DFT results

When holes in GaPt5P (P4/mmm) is calculated with r2SCAN with spin–orbit coupling (remark: The undoped crystal's own electrons and holes change the coefficient by 10 μV/K or more up to 10²⁰ per cm³ at 300 K, up to 10²¹ at 600 K and up to 10²¹ at 900 K, and the second set's often at heavier doping and lower temperature too. Those values, of which some even have their sign reversed, hang on the overlap, and on giving electrons and holes the same relaxation time. r2SCAN can close a real gap. HSE06 gives these bands no gap), the S at carrier concentration 1e+18 cm⁻³ and T = 300 K is 0 μV K⁻¹, the S at carrier concentration 1e+19 cm⁻³ and T = 300 K is 1 μV K⁻¹, the S at carrier concentration 1e+20 cm⁻³ and T = 300 K is 1 μV K⁻¹ and the S at carrier concentration 1e+21 cm⁻³ and T = 300 K is 5 μV K⁻¹.
When a hafnium vacancy defect in HfI4 (hafnium iodide) (C2/c) (under the most favorable growth conditions for the defect) is calculated with r2SCAN+rVV10 with HSE06 band edges, the defect formation enthalpy with the Fermi energy at midgap is 5.06 eV.
We ran r2SCAN meta-GGA on ordered Zr0.5Ti2.5Zn2 (P4/mmm) and found that its density of states at the Fermi level is 0.53 per eV per atom.
We ran OFR2 on AlCrGaInO6 (R3) and found that its magnetic moment is 0.30 μ_B/atom.
Experiment gives C2H8N4O3 (P21/c) at ambient pressure a volume of 8.65 Å³/atom (293 K, diffraction). We ran r2SCAN+D3(BJ) on C2H8N4O3 (P2_1/c) (at p = 0.5 GPa) and found that its cell volume per atom is 8.1 Å^3/atom.
When ordered Sn0.5Ge0.5Se (Pmc2_1) is calculated with AMSET without the carriers' screening of phonons (r2SCAN's bands fitted to HSE06's, with spin-orbit coupling), the μ_h (AMSET, 600 K) is 17 cm2/V·s, the AMSET-calculated p-type power factor maximized over carrier concentration at 600 K is 10.8 μW/(cm K²), the p-type Seebeck coefficient S (10¹⁹ cm⁻³, 600 K, AMSET) is 388 μV K⁻¹, the dimensionless figure of merit at 600 K, optimized over hole concentration, for an assumed phonon thermal conductivity is 0.44, the hole drift mobility along the second-best axis at T = 600 K from AMSET is 18 cm2/V·s and the 1/τ_POP (holes, pure crystal, 600 K) is 148.1 per ps.
We ran r2SCAN meta-GGA on In3PdSr2 (Cm) and found that its EFG tensor eigenvalue V_zz for Pd is 6.69 ×10²¹ V/m², its asymmetry parameter of the electric field gradient at Pd is 0.44, its unsigned quadrupole coupling constant (QCC) of Pd is 107 MHz and its frequency of the uppermost Pd NQR line is 30.9 MHz.
When oxygen-site carbon in Li4SeO5 (C2/c) (Wyckoff site 8f, x = 0.09, y = 0.18, z = 0.93, optimal growth conditions for forming this defect) is calculated with r2SCAN with HSE06 band edges (remark: further charges may be stable), the formation energy in the +2 charge state with the Fermi level at the valence band maximum is 3.22 eV, the formation energy in the +1 charge state with the Fermi level at the valence band maximum is 4.21 eV and the formation energy in the 0 charge state with the Fermi level at the valence band maximum is 6.93 eV.
We ran r2SCAN meta-GGA on Ru6V3Nb (P2_1/m) and found that its ħω_p is 2.63 eV, its √⟨v_F²⟩ is 2.60 ×10⁵ m/s, its ρλ is 22.8 ×10⁻¹⁶ Ω m², its lowest free-carrier plasma energy is 2.15 eV, its maximum plasma frequency is 3.14 eV and its resistivity–mean free path product along the best axis is 16.7 ×10⁻¹⁶ Ω m².
We ran r2SCAN+rVV10 with HSE06 band edges on antimony-site tellurium in Sb2S3 (diantimony trisulfide) (C2/m) (4i, frac. coords. 0.13 0 0.49, growth conditions minimizing the defect's E_form) and found that its defect formation enthalpy with the Fermi energy at midgap is 0.76 eV.
When V4MnRu5 (P4/mmm) is calculated with r2SCAN meta-GGA, the ε_2 at 3 eV excluding the intraband (Drude) term is 32 and the ε_2 at 5 eV excluding the intraband (Drude) term is 12.
We ran HSE06 with spin–orbit coupling on SnAu3P7 (P2_1/m) and found that its Seebeck coefficient α (undoped, direction of maximum σ, T = 300 K) is 229 μV K⁻¹, its Seebeck coefficient α (undoped, direction of maximum σ, T = 600 K) is 173 μV K⁻¹, its Seebeck coefficient α (undoped, direction of maximum σ, T = 900 K) is 150 μV K⁻¹, its Seebeck coefficient α without doping (second most conductive axis, T = 300 K) is -762 μV K⁻¹, its Seebeck coefficient α without doping (second most conductive axis, T = 600 K) is -482 μV K⁻¹ and its Seebeck coefficient α without doping (second most conductive axis, T = 900 K) is -368 μV K⁻¹.
We ran r2SCAN+U on ReCeRa2O6 (Fm-3m) and found that its magnetic moment is 0.00 μ_B/atom.
When CuPtW (P4/nmm) is calculated with HISS, the wavenumber of the lowest-lying optical phonon at the Brillouin zone centre (negative if imaginary) is 54.01 1/cm.
We ran r2SCAN meta-GGA on Al4Au3Y2Ge (P-4m2) and found that its cell volume per atom is 19.4 Å^3/atom.
We ran PET-MAD-S 1.6 (machine-learned potential) on HfTiNbGa (P4mm) (remark: without LO-TO splitting) and found that its top zone-centre optical mode is 239 1/cm.
When antimony-site arsenic in half-Heusler RuNbSb (F-43m) (under the most favorable growth conditions for the defect) is calculated with r2SCAN with HSE06 band edges, the formation energy in the 0 charge state with the Fermi level at the valence band maximum is 0.24 eV.
We ran r2SCAN with HSE06 band edges on yttrium-site cerium in Y2Mo3O12 (yttrium molybdate) (Pba2) (4c lattice site at (0.01, 0.19, 0) in reduced coordinates) and found that its ZPL position for hole capture by a center of charge 0 is 2.70 eV, its relaxation energy for hole capture in charge state 0 is 0.88 eV, its mean phonon energy E_ph for capture of a hole by the 0 charge state is 85 meV, its S (Huang–Rhys, lower bound) for h⁺ capture at q = 0 is 10.4, its classical barrier ΔE_b for non-radiative hole capture in the 0 charge state is 0.94 eV and its peak photon energy emitted if hole capture by the 0 charge state is radiative is 1.82 eV.
We ran HSE06 hybrid DFT on Rb3Tl2US6 (C2/m) and found that its calculated energy gap for one spin direction is 1.40 eV.
We ran DFT (PBEsol) on In2Al3As3Bi2 (Imm2) (constrained to the In2Al3As3Sb2 lattice) and found that its wavenumber of the lowest-lying optical phonon at the Brillouin zone centre (negative if imaginary) is 12.77 1/cm.
We ran r2SCAN+rVV10 on ordered ZnTe0.5Se0.5 (I-42d) and found that its average frequency weighted by the Zn partial VDOS is 144 1/cm, its average frequency weighted by the Te partial VDOS is 121 1/cm and its average frequency weighted by the Se partial VDOS is 159 1/cm.
We ran r2SCAN+rVV10 with HSE06 band edges on strontium-site lanthanum in ZnSr2P2 (Ibam) and found that its (+1/0) CTL above the VBM is 1.37 eV and its (+1/0) CTL below the CBM is 0.03 eV.
When CdC4N2H4Cl2 (C2/m) is calculated with r2SCAN+rVV10, the hole density-of-states effective mass is 2.9 m₀, the valence band effective density of states N_v at room temperature is 1.2e+20 cm^-3 and the energy separation ΔE to the next valence band is 0.13 eV.
When Fe2Sc5Te2 (Cmcm) is calculated with r2SCAN meta-GGA, the largest local spin moment inside an integration sphere is 2.12 μB.